First-principles data

| Compound | Space group | Case | Method | Remark | Result | experiment |
|---|---|---|---|---|---|---|
| Si12Ge11S | P3m1 | - | SCAN | - | theoretical energy separation between the highest filled and lowest empty states 0.000 eV | - |
| 4H-zinc sulfide | - | -3% uniaxial strain along [1-100] | hybrid DFT (HSE06) | - | theoretical direct band gap 3.271 eV | unstrained ZnS (4H, P63mc): band gap 3.85 eV |
| CsAgBaCl4 | P21/m | - | r2SCAN+SOC | - | spin splitting of the valence band 0.00 meV; valence-band spin-splitting strength α_v 0.00 eV Å; conduction-band spin splitting Δ_c 0.00 meV; conduction-band spin-splitting constant α 0.00 eV Å | - |
| monoclinic Ca2Ta2O7 (calcium pyrotantalate) | P21, monoclinic | (001)-oriented surface | DFT (r2SCAN) | - | surface IP 6.43 eV | - |
| trigonal Mo2Te3Se | P3m1, trigonal | - | r2SCAN+rVV10 shifted to the HSE06 gap | - | refractive index n (λ → ∞) 3.86; optical permittivity ε_opt 14.9; RI at 589 nm 5.11; long-wavelength birefringence 0.804; birefringence Δn at 589 nm 1.461; lowest photon energy with direct absorption coefficient α_dir ≥ 1 μm⁻¹ 1.51 eV | - |
| Fe5Pr3O12 garnet | - | - | r2SCAN+U | - | Fe–O nearest-neighbor distance 1.88 Å; Pr–O nearest-neighbor distance 2.45 Å | - |
| post-aragonite barium carbonate | - | at 300 K | DFT (r2SCAN) | - | κ_lat (a axis) 1.1 W m-1 K-1; phonon thermal conductivity along b 1.6 W m-1 K-1; lattice thermal conductivity κ_l in the c direction 1.6 W m-1 K-1 | BaCO3 (Pnma): thermal conductivity 2.3 W/(m K) (polycrystal, 99% dense, 308 K, steady state) |
| orthorhombic CuYSe2 | Pnma, orthorhombic | - | DFT (r2SCAN) | without LO-TO splitting | top zone-centre optical mode 251 1/cm | - |
| triclinic C10H8N2S | P-1, triclinic | - | r2SCAN+D3(BJ) | doubtful | hole effective mass (harmonic mean over directions) 3.362 m_e | - |
| Be2GeSiP4 | I-4 | Al on Be's site, site 2c at 0 0.5 0.25 | r2SCAN with HSE06 band edges | - | (+1/0) defect level above the top of the valence band 1.53 eV; donor ionization energy (+1/0) 0.04 eV | - |
| tetragonal NbHf2Si2 (100) surface | P4/mbm, tetragonal | terminated by a half-occupied layer of Nb, with Si beneath | DFT (r2SCAN) | - | directionally averaged tensile surface stress 1.7 N/m | - |
| P-4m2 AlGaAs2 (100) [zincblende (110)] grown on Fm-3m CaO (100) | - | - | r2SCAN+rVV10 | - | interface separation energy 0.761 J/m²; shortest nearest-neighbor distance across the interface 1.83 Å; interfacial dipole energy 3.06 eV | - |
| Im-3m Na (100) grown on Fm-3m TbAs (100) | - | - | r2SCAN+rVV10 | - | interface separation energy 0.716 J/m²; shortest nearest-neighbor distance across the interface 2.83 Å; contact potential difference Φ(film) − Φ(substrate) -1.35 eV | - |
| tetragonal Rb3SiF7 | P4/mbm, tetragonal | - | DFT (r2SCAN) | - | E_hull 0.0 meV/atom; cohesive energy (E_coh) 4.51 eV/atom; crystallographic density D_x 3.84 g/cc | - |
| Y3CuAl3Ge2 | P-62m | - | DFT (r2SCAN) | - | plasma energy ħω_p 3.49 eV; √⟨v_F²⟩ 4.96 ×10⁵ m/s; figure of merit ρ_0λ 20.7 ×10⁻¹⁶ Ω m²; minimum plasma frequency 3.00 eV; maximum plasma frequency 3.71 eV; resistivity × MFP along the best axis 18.4 ×10⁻¹⁶ Ω m² | - |
| orthorhombic SbTeBr (201) surface | Pnma, orthorhombic | - | r2SCAN+D4 | - | surface energy γ 0.18 J/m² | - |
| triclinic Ag2OF3 | P-1, triclinic | - | hybrid DFT (HSE06) | - | theoretical band-gap energy 1.80 eV | - |
| tetragonal InRhMg | P42/mmc, tetragonal | - | DFT (r2SCAN) | - | absorptive part of the interband relative permittivity at 0.5 eV 15; absorptive part of the interband relative permittivity at 0.75 eV 4.1; absorptive part of the interband relative permittivity at 1 eV 3.5; absorptive part of the interband relative permittivity at 1.25 eV 6.7; absorptive part of the interband relative permittivity at 1.5 eV 8.6; absorptive part of the interband relative permittivity at 2 eV 7.2 | - |
| orthorhombic Al3Zn3Nb2 | Pmmm, orthorhombic | - | DFT (r2SCAN) | - | elastic stiffness constant C11 251 GPa; elastic stiffness constant C12 86.0 GPa; elastic stiffness constant C13 74.3 GPa; elastic stiffness constant C22 244 GPa; elastic stiffness constant C23 77.3 GPa; elastic stiffness constant C33 255 GPa | - |
| γ-barium metaphosphate | - | at 600 K | DFT (r2SCAN) | - | κ_lat (a axis) 0.67 W m-1 K-1 | - |
| rhombohedral Th2Se3 (thorium sesquiselenide) | R-3m, rhombohedral | - | r2SCAN+rVV10 | - | theoretical band-gap energy 0.00 eV | - |
| monoclinic AgMg8Li3 (110) surface | C2/m, monoclinic | - | DFT (r2SCAN) | - | E_vac − E_F 3.26 eV | - |
| CaCu5-type Fe5Y | P6/mmm, hexagonal | - | DFT (r2SCAN) | - | crystallographic density D_x 6.82 g/cc; decomposition energy ΔE_d (compound minus competing phases) 21 meV/atom; cohesive energy (E_coh) 4.57 eV/atom; D(E_F) 0.81 per eV per atom | - |
| orthorhombic AlAgCa | Pnma, orthorhombic | - | DFT (r2SCAN) | - | modulus of rigidity 26.4 GPa; E-modulus 68.9 GPa; Poisson's coefficient ν 0.30; crystallographic density D_x 4.38 g/cc; B 58.0 GPa; universal anisotropic index 1.1 | - |
| tetragonal Al2GaZr | I4/mmm, tetragonal | - | DFT (PBEsol) | - | lowest zone-center optical phonon frequency (negative if imaginary) 79.38 1/cm | - |
| cubic MnCaRb2F6 | Fm-3m, cubic | - | r2SCAN+U | - | magnetization M 0.50 μ_B/atom | - |
| orthorhombic Ga3Au4Sr2Ge | C222, orthorhombic | In(Ga) (4-fold site), 1 in 9 | DFT-LDA | - | DOS within ~0.4 eV of E_F 0.417 states/eV per atom | - |
| P63/mmc MoSe2 (0001) grown on P4/nmm TmOI (001) | - | - | r2SCAN+rVV10 | - | interface separation energy 0.269 J/m²; shortest nearest-neighbor distance across the interface 3.93 Å; interfacial dipole energy 0.0962 eV | - |
| Fm-3m Au (111) grown on Fm-3m Na2O (111), lattice match 2 | - | - | r2SCAN+rVV10 | - | shortest nearest-neighbor distance across the interface 2.87 Å; interfacial dipole energy 2.29 eV | - |
| Ag2TeSe2S | Cc | - | r2SCAN+rVV10 | - | energy separation between the two highest valence bands 0.04 eV | - |
| triclinic Ga2ZnTe3S | P1, triclinic | - | r2SCAN+rVV10 and r2SCAN | - | electron polaron coupling constant α 0.331; polaron binding energy E_pol (electron) 9.3 meV; conduction-band polaron mass 0.23 m_e; Fröhlich polaron coupling constant for holes 0.516; hole polaron stabilization energy 14 meV | - |
| monoclinic CuPd6Ba2Ge | C2/m, monoclinic | - | DFT (r2SCAN) | - | unscreened intraband plasma energy 3.27 eV; minimum unscreened plasma energy over polarizations 2.89 eV; fraction of incident sunlight absorbed by an opaque specimen 48 %; light transmittance τ_v of a 10 nm layer 24 %; energy width ΔE of the hyperbolic window 0.00 eV; average interband ε₂ between 800 and 2500 nm 19 | - |